First-principles data

Task: estimate the r²SCAN+U result for Tl4TiSnO6 (#11) (temperature: 300).
Answer: κ_ph ∥ c (300 K, BTE, r2SCAN with Hubbard U) 0.75 W/(m K)

Task: estimate the r2SCAN meta-GGA result for RuPd4Al5 (#123).
Answer: real permittivity ε′ at 633 nm -8.2 and imaginary part of the relative permittivity at 633 nm 8.2

Task: estimate the HSEsol result for trirutile cobalt antimonate.
Answer: calculated energy gap 1.96 eV
Measurements on it find an optical gap of 1.82 eV (powder, UV-visible spectroscopy).

Q: What does r2SCAN meta-GGA give for Na3TcN3 (P21/c)?
A: The ΔE_f is -0.39 eV/atom.

Task: estimate the r2SCAN meta-GGA result for PuWC2(101) (#62) (outermost layer Pu, subsurface C).
Answer: outward relaxation of surface Pu atoms relative to the slab center -0.06 Å

Q: What does r2SCAN meta-GGA give for YbGa2Al2 (#139)?
A: The mean Bader effective charge Q_B of Yb is 1.37 e, the mean Bader effective charge Q_B of Ga is -1.90 e and the mean Bader effective charge Q_B of Al is 1.22 e.

Q: What does AM05 give for IrRu3 (#47)?
A: The average DOS within approximately ±0.2 eV of the Fermi level is 0.924 states/eV per atom and the average Fermi velocity is 5.845 10⁵ m/s.

Q: What does r2SCAN meta-GGA give for Hf5FeSn3 (P63/mcm)?
A: The maximum ρλ over the transport axes is 43.2 ×10⁻¹⁶ Ω m² and the transport spin polarisation is -1 %.